DFT results

Compound; Symmetry; System; experiment; Theory; Remark; Total magnetic moment per atom [Bohr magnetons per atom]
orthorhombic MoGdB₄; Pbam; -; -; r²SCAN; -; 1.2
tetragonal CoKO₂; P4/nmm; -; -; r²SCAN; the magnetic order is undecided; 0.0
trigonal TiCO₃; P3̄; -; -; r2SCAN+U+rVV10; -; 0.0
tetragonal CrAgTeF₂; P4/mmm; -; -; r²SCAN; -; 0.0
rhombohedral IrYb₆O₁₂; R3̄; -; -; r²SCAN; -; 0.5
tetragonal VYGe; P4/nmm; -; -; r²SCAN; -; 0.2
orthorhombic Ga₃PtIr; Pnc2; -; -; r²SCAN; -; 0.0
orthorhombic ZnNi₂La₂; Immm; -; -; BEEF-vdW; -; 0.0
Ti2TaCo; Fm-3m; -; -; r2SCAN+rVV10; -; 0.5
rhombohedral PbSr₄O₆; R3̄c; -; -; r²SCAN; -; 0.0
tetragonal TiFeLaSrBN₃; P4/nmm; -; -; GGA-PBEsol; the magnetic order is undecided; 0.1
rhombohedral Al₃MgCu₁₂S₁₅Cl; R3m; -; -; r²SCAN; -; 0.0
trigonal Os₂RuZn₃F₁₈; P3; -; -; GGA-PBEsol; -; 0.2
Ag2BeSiSe4; I-4; -; -; r²SCAN; -; 0.0
triclinic Ni₆BaKCs₄O₁₂; P1̄; -; -; r2SCAN+U; -; 0.0
tetragonal Al₂TeS₄; I4/m; -; -; r²SCAN; -; 0.0
trigonal CrRbS₂O₈; P3̄; shear strain of +2.4% between the [0001] and [11̄00] directions; unstrained CrRbS2O8 (P-3): saturation moment per atom 0.25 μB (powder, 1.8 K, magnetisation against field); r²SCAN; -; 0.2
TaSbO4; Pnna; -; -; HSE; -; 0.0
trigonal SnTl₂ZnSr₂; P3m1; -; -; r²SCAN; -; 0.0
orthorhombic AlY₃Se₆; Cmc2₁; -; -; r2SCAN+rVV10; -; 0.0
hexagonal CrTaGe; P6̄2m; -; -; r²SCAN; -; 0.8
tetragonal GaCoRuV(110) slab; P4mm; 6.3 Å thick film; -; GGA-PBEsol; -; 0.0
Ba2FeNbO6; P63/mmc; -; -; r2SCAN+U; -; 0.0
monoclinic YbCoO₂H₂Cl₂; Pm; -; -; r2SCAN+U+rVV10; -; 0.4